Within r2SCAN+rVV10 with HSE06 band edges, the molybdenum vacancy in trigonal Mo₂Se₃S (P3m1) (1b position, fractional coordinates 1/3, 2/3, 0.49) is found to have a zero phonon line (electron capture at charge 0) of 0.68 eV, a relaxation energy (electron capture at charge 0) of 0.10 eV, a mean phonon energy (electron capture at charge 0) of 19 meV, a lower bound on the Huang Rhys factor (electron capture at charge 0) of 5.2, a classical barrier to nonradiative capture (electron capture at charge 0) of 0.88 eV and an emission peak if radiative (electron capture at charge 0) of 0.59 eV.

Within r2SCAN meta-GGA, a carbon substitutional on oxygen next to a magnesium substitutional on gallium in β-Ga₂O₃ (C2/m) (remark: the host may rearrange around C_O–Mg_Ga(+1); the host may rearrange around C_O(+2)) is found to have a binding energy (positive if they attract) (C_O(+2) + Mg_Ga(-1) → C_O–Mg_Ga(+1)) of 0.87 eV.

Within r2SCAN meta-GGA, monoclinic La₄Pt₂Ag₅ (P2/m) (remark: metallic, and in good metals electrons carry most of the heat) is found to have a bulk over shear modulus of 3.62, a longitudinal sound speed of 3.14 km/s, a transverse sound speed of 1.41 km/s, a mean sound speed of 1.59 km/s, a Debye temperature of 162 K and a minimum lattice thermal conductivity of 0.39 W/(m K).

monoclinic SrTeSe₂ (Pm) was studied in r2SCAN+rVV10 and r2SCAN, where its strongest infrared line equals 156 cm-1, its strongest infrared line's intensity equals 256 km/mol, its total infrared intensity equals 1236 km/mol and its highest polar longitudinal frequency equals 204 cm-1.

rhombohedral InGa₃P₃As (R3m) was studied in GGA-PBEsol, where its mean electron mass equals 0.07 electron masses.

Within N12, the (10-10) surface of trigonal HfPd₃Al₂ (P-3m1) (11.5 Å thin film) (remark: doubtful: it includes the strain energy of another functional's geometry) is found to have a surface energy of 1.84 J/m².

Within r2SCAN+D4, orthorhombic GeTe (Cmc2₁) is found to have a volume of 28.7 Å³ per atom. Experimentally, GeTe (Fm-3m) has a volume of 26.81 Å³/atom (diffraction).

Within r2SCAN meta-GGA, hexagonal Ti₄ZnInN₂ (P-6m2) is found to have a wavelength (dip in reflectance) of 630 nm and a reflectance (dip in reflectance) of 49 %.